Computed values

[PBEsol] zircon-type ZrSiO4: second-order elastic constant C13 = 149.6 GPa, second-order elastic constant C33 = 465.4 GPa, second-order elastic constant C44 = 103.8 GPa, ν (Hill average) = 0.301, polycrystalline longitudinal elastic wave velocity vl = 8.760 km s⁻¹, transverse acoustic velocity vT in polycrystalline form = 4.678 km s⁻¹ [expt.: C13 = 154.2 GPa (zircon, single crystal, 298 K), C33 = 489.6 GPa (zircon), C44 = 113.3 GPa (zircon), Poisson's ratio = 0.25 (zircon, 298 K), longitudinal speed of sound = 8.935 km/s (zircon, single crystal, 298 K, Hill average from single-crystal elastic constants, ultrasonic pulse), transverse speed of sound = 4.828 km/s (zircon, single crystal, 298 K, Hill average from single-crystal elastic constants, ultrasonic pulse)]
[PBEsol] NaCl-type LiI, under uniaxial strain of +2% in the [001] direction (remark: without LO-TO splitting): highest phonon wavenumber at q = 0 (without LO–TO splitting) = 174 1/cm [expt.: LiI (Fm-3m): highest zone-centre phonon = 144 cm⁻¹ (film, far-infrared transmission)]
[WC] HfTiO4 (space group I-4m2), (100) surface, 7.8 Å film: surface electron affinity = 3.77 eV
[r2SCAN+U] LiV2O5 (space group C2/m): ρ_calc = 3.47 g/cc, signed distance to the hull of all other phases (positive above) = 59 meV atom⁻¹
[LDA] CoCu2Al6 (space group I4/mmm), at 3 GPa: volume = 14.6 Å3/atom
[r2SCAN+rVV10] NaLuSi2O4(OH)4 (space group P2_1, No. 4): ΔEf = -2.38 eV per atom
[r²SCAN] Ti4SnB2Te (space group P-6m2), no spin: elastic shear modulus = 85 GPa, Young's modulus E = 208 GPa
[HSE06] Na2CO3 (space group C2/c): theoretical E_gap = 6.12 eV